{"compound": "InGa3AsSb3", "space_group": "Amm2", "method": "HSE06", "calculated band gap [eV]": 0.53}
{"compound": "Ba2CaAl2As4", "space_group": "C2/m", "system": "at 600 K", "method": "r2SCAN+rVV10", "median speed (heat carriers along the best direction) [km/s]": 1.5, "median lifetime (heat carriers along the best direction) [ps]": 4.0}
{"compound": "CrB-type VB", "space_group": "Cmcm", "system": "(100) surface, 4.5 Å film", "method": "r²SCAN", "work function [eV]": 4.19}
{"compound": "Zr2GaSn", "space_group": "P21/m", "method": "r²SCAN", "colour CIELAB (L*)": 74, "colour CIELAB (a*)": -2, "colour CIELAB (b*)": 5, "colour CIELAB (C*)": 5}
{"compound": "Ta4NbSn2", "space_group": "R-3m", "method": "r²SCAN", "formation energy [eV/atom]": -0.03}
{"compound": "Pt2Zn4AlSi", "system": "(11-20) slab, ~10 Å thick, indexed on the ordered crystal's axes, outermost Pt replaced by Pd", "method": "HSE06", "calculated band gap [eV]": 0.00}
{"compound": "Sr3MgSiN4", "space_group": "Pnna", "method": "r2SCAN with spin–orbit coupling", "valence spin splitting [meV]": 0.00, "valence spin splitting coefficient α [eV Å]": 0.00, "conduction spin splitting [meV]": 0.00, "conduction spin splitting coefficient α [eV Å]": 0.00}
{"compound": "Zr2AtCl5", "space_group": "Amm2", "method": "r2SCAN+rVV10 shifted to the HSE06 gap", "onset of direct absorption at 10 per μm [eV]": 1.02, "efficiency of an ideal solar cell 0.5 μm thick by direct absorption [%]": 25.7}
{"compound": "Cs3CeSc2S6", "space_group": "C2/m", "method": "r2SCAN+rVV10", "electron density of states mass [m_e]": 0.89, "effective density of conduction states at 300 K [per cm³]": 2.1e+19, "distance to the next conduction band of its spin [eV]": 0.36, "distance to the conduction bottom of the other spin [eV]": 0.04, "hole density of states mass [m_e]": 21, "effective density of valence states at 300 K [per cm³]": 2.3e+21}
{"compound": "CuAuAl2Te4", "space_group": "I-4", "system": "T = 300 K", "method": "r2SCAN+rVV10", "frequency below which heat is carried (50%) [cm-1]": 19, "frequency below which heat is carried (90%) [cm-1]": 83}
{"compound": "Ta4NbV", "space_group": "C2/m", "method": "r²SCAN", "field gradient Vzz (Nb) [×10²¹ V/m²]": 1.33, "field gradient's asymmetry (Nb)": 0.51, "quadrupole coupling size (Nb) [MHz]": 10.3, "highest NQR line (Nb) [MHz]": 1.68, "field gradient Vzz (V) [×10²¹ V/m²]": -0.91, "field gradient's asymmetry (V)": 0.66}
{"compound": "wurtzite indium mononitride", "method": "revTPSS", "isotropic shear modulus [GPa]": 48.3, "isotropic Young's modulus [GPa]": 129, "isotropic Poisson's ratio": 0.336, "elastic constant C11 [GPa]": 202, "elastic constant C12 [GPa]": 105, "elastic constant C13 [GPa]": 89.6, "lab value": "C12 = 104 GPa (wurtzite, 300 K); InN (P63mc): C11 = 225 GPa (film, grazing-incidence inelastic x-ray scattering), C13 = 108 GPa (film, grazing-incidence inelastic x-ray scattering)"}
{"compound": "WFe2Pt", "space_group": "I-4m2", "method": "r²SCAN", "site moments (W) [μB]": -0.63, "site moments (Pt) [μB]": -0.04}
{"compound": "Pb2Ni(PO4)2", "space_group": "P21/c", "method": "r2SCAN+U", "electron mass (at 16° from [101]) [m_e]": 4.6, "electron mass (along b) [m_e]": 8.7, "electron mass (at 10° from [10−1]) [m_e]": 9.4}
{"compound": "ε-iron(III) oxyhydroxide", "space_group": "Pmn2_1", "method": "r2SCAN+U", "spontaneous polarisation [μC/cm²]": 27.6, "switching barrier upper bound [meV/atom]": 30.5, "polar well depth upper bound [meV/atom]": 30.5, "ideal switching field upper bound [MV/cm]": 32.9, "non-polar reference's energy above the crystal [meV/atom]": 30.5}
{"compound": "IrAgB", "space_group": "Fdd2", "method": "r²SCAN", "interband ε2 (3 eV)": 15, "interband ε2 (5 eV)": 7.6}
{"compound": "NaRa4Sb3O12", "space_group": "Im-3m", "method": "HSE06", "calculated band gap [eV]": 3.31}
{"compound": "CaGdAl3O7", "space_group": "P2_1", "method": "r²SCAN", "magnetisation [T]": 0.54}
{"compound": "ScPtSi2", "space_group": "Cmcm", "method": "r²SCAN", "mean interband ε2 from 800 to 2500 nm": 28}
{"compound": "ThSF2", "space_group": "Pmmn", "method": "r²SCAN", "lowest optical phonon at the zone centre (negative if imaginary) [cm⁻¹]": 71.90}
{"compound": "BeO(10-10) (P6_3mc) covered by Bi3Se4(0001) (R-3m)", "method": "r2SCAN+rVV10", "shortest distance across [Å]": 2.89, "interface dipole [eV]": -0.251}
{"compound": "Y3ScPd12", "space_group": "P4/mmm", "method": "r²SCAN", "reflectance (450 nm) [%]": 61, "reflectance (550 nm) [%]": 52, "reflectance (633 nm) [%]": 46, "reflectance (650 nm) [%]": 45}
{"compound": "HfZr2Al", "space_group": "P4/mmm", "method": "r²SCAN", "remark": "metallic, and in good metals electrons carry most of the heat", "electronic thermal conductivity by Wiedemann Franz at 300 K [W/(m K)]": 20, "bulk over shear modulus": 1.99, "longitudinal sound speed [km/s]": 4.78, "transverse sound speed [km/s]": 2.62, "mean sound speed [km/s]": 2.93, "Debye temperature [K]": 314, "minimum lattice thermal conductivity [W/(m K)]": 0.73}
{"compound": "MgAlIn2", "space_group": "F222", "method": "HSE06", "calculated band gap [eV]": 0.00}
{"compound": "C12H12S4", "space_group": "P2_1/c", "system": "at p = 1 GPa", "method": "rVV10", "remark": "doubtful: the cell isn't fully relaxed; without LO-TO splitting", "highest zone-center phonon [cm-1]": 3033}
{"compound": "Y6Mg23H", "space_group": "Fm-3m", "method": "r²SCAN", "magnetic moment [μB/atom]": 0.00}
{"compound": "bartelkeite (PbFeGe3O7(OH)2·H2O)", "system": "T = 300 K", "method": "r2SCAN+U", "lattice thermal conductivity within one 100 nm grain (a) [W/(m K)]": 2.0, "lattice thermal conductivity within one 100 nm grain (b) [W/(m K)]": 1.9, "lattice thermal conductivity within one 100 nm grain (c) [W/(m K)]": 1.5}
{"compound": "Mg3Y3Ir2Al", "space_group": "P31m", "system": "Pd substituting for Ir, 1 in 6", "method": "r²SCAN", "density of states within about 0.4 eV of the Fermi level [states/eV per atom]": 0.591}
{"compound": "SrBe3O4", "space_group": "P-62c", "method": "r²SCAN", "rms displacement along one axis at 298 K (Sr) [Å]": 0.075, "rms displacement along one axis at 298 K (Be) [Å]": 0.070, "rms displacement along one axis at 298 K (O) [Å]": 0.078}
{"compound": "FrRbAg2Te2", "space_group": "C2/m", "method": "r²SCAN", "lattice constant a [Å]": 8.372, "lattice constant b [Å]": 4.838, "lattice constant c [Å]": 10.91, "density [g/cm³]": 5.857, "mean distance to the nearest neighbour [Å]": 3.162, "mean distance from Te to its 3 nearest neighbours [Å]": 2.792}
{"compound": "SrIr2SnSb", "space_group": "P4/nmm", "method": "r²SCAN", "field gradient Vzz (Sb) [×10²¹ V/m²]": -8.74, "field gradient's asymmetry (Sb)": 0.00, "quadrupole coupling size (Sb) [MHz]": 115, "highest NQR line (Sb) [MHz]": 34.4}
{"compound": "uranyl metaborate", "space_group": "C2/c", "system": "T = 300 K", "method": "r2SCAN+rVV10", "frequency below which heat is carried (50%) [cm-1]": 81, "frequency below which heat is carried (90%) [cm-1]": 670}